Calculated properties

Nb4VO5 (R-3m) | r²SCAN+U | heat of formation -2.2 eV atom⁻¹
Cr1 Se8 V4 (F-43m) | DFT-r2SCAN | heat of formation -0.9 eV atom⁻¹
HfSiS4 (I41/amd) | DFT-HSE06 | heat of formation -1.1 eV atom⁻¹
Ti2Pd5 (C2/c) | r²SCAN-L (remark: doubtful: it includes the strain energy of another functional's geometry) | heat of formation -0.5 eV atom⁻¹
Cd2Zn2S3Te (R3m) | SG4 | heat of formation -0.5 eV atom⁻¹
Br2 P1 Se4 Tl5 (Amm2) | r²SCAN+rVV10 | heat of formation -0.5 eV atom⁻¹
Ga1 In3 N4 (I-42m) | DFT-r2SCAN | heat of formation -0.2 eV atom⁻¹
Al1 Cu1 P1 Y1 (P-4m2) | r²SCAN+rVV10 | heat of formation -1.0 eV atom⁻¹
Ge2 O6 Si1 (Ibam) | r²SCAN+rVV10 | heat of formation -2.2 eV atom⁻¹
Ag1 Cs5 I4 (I4/mmm) | r²SCAN-L | heat of formation -1.4 eV atom⁻¹
Ag2 Cu1 In2 (P-3m1) | MACE-MPA-0 (machine-learned potential) | heat of formation 0.1 eV atom⁻¹
Y3Ni3Ir (Cmcm) | DFT-r2SCAN | heat of formation -0.5 eV atom⁻¹
Ba5Sb3 (P63/mcm) | r²SCAN+rVV10 | heat of formation -1.3 eV atom⁻¹
Cu1 Ni1 Sc1 (Imma) | r²SCAN+rVV10 | heat of formation -0.4 eV atom⁻¹
Ag1 Cd1 Hf1 Pd1 (F-43m) | DFT-HSE06 | heat of formation -0.3 eV atom⁻¹
Fe1 Ni3 Pt2 (Fmmm) | DFT-r2SCAN | heat of formation -0.1 eV atom⁻¹
cadmium tellurate (Pmn2₁) | DFT-PBEsol (remark: doubtful) | heat of formation -0.9 eV atom⁻¹
Sn2Ge2STe2Se (Pm) | r²SCAN+rVV10 | heat of formation -0.2 eV atom⁻¹
C5 Si4 Ti1 (I-4) | RPA@r²SCAN | heat of formation -0.2 eV atom⁻¹
Pd6 Sc1 Si2 (P-62m) | r²SCAN-L | heat of formation -0.5 eV atom⁻¹
La2Ag5PtAl4 (Cmmm) | DFT-r2SCAN | heat of formation -0.4 eV atom⁻¹
Ge1 S2 Se2 W1 (C2/m) | DFT (LDA) (remark: doubtful: it includes the strain energy of another functional's geometry) | heat of formation -0.4 eV atom⁻¹
Lu1 O3 Y1 (R-3) | DFT-r2SCAN | heat of formation -3.8 eV atom⁻¹
Na4CuPoO6 (C2/c) | DFT-r2SCAN | heat of formation -1.4 eV atom⁻¹
Rh6 Sc5 Zn1 (Immm) | DFT-r2SCAN | heat of formation -1.0 eV atom⁻¹
Cl6 Ge1 Li2 Pb1 (R3) | WC (remark: doubtful: it includes the strain energy of another functional's geometry) | heat of formation -1.3 eV atom⁻¹
Ba2 Hf1 O6 Ta1 (P6₃/mmc) | DFT-r2SCAN | heat of formation -3.4 eV atom⁻¹
Ag1 H6 Mg1 Rh1 (F-43m) | RPA@r²SCAN | heat of formation -0.1 eV atom⁻¹
Bi2 Cu1 Mn1 O6 (C2/m) | r²SCAN+U | heat of formation -1.4 eV atom⁻¹
Heusler Co2TiAl (Fm-3m) | r²SCANh | heat of formation -0.6 eV atom⁻¹; vs measured: formation enthalpy = -220 kJ/mol (powder, 298 K, high-temperature direct synthesis calorimetry)
Bi2 Cs3 Pm1 Te6 (C2/m) | r²SCAN+rVV10 | heat of formation -1.1 eV atom⁻¹
At1 Gd1 Po1 (Pmmn) | r²SCAN+rVV10 | heat of formation -1.3 eV atom⁻¹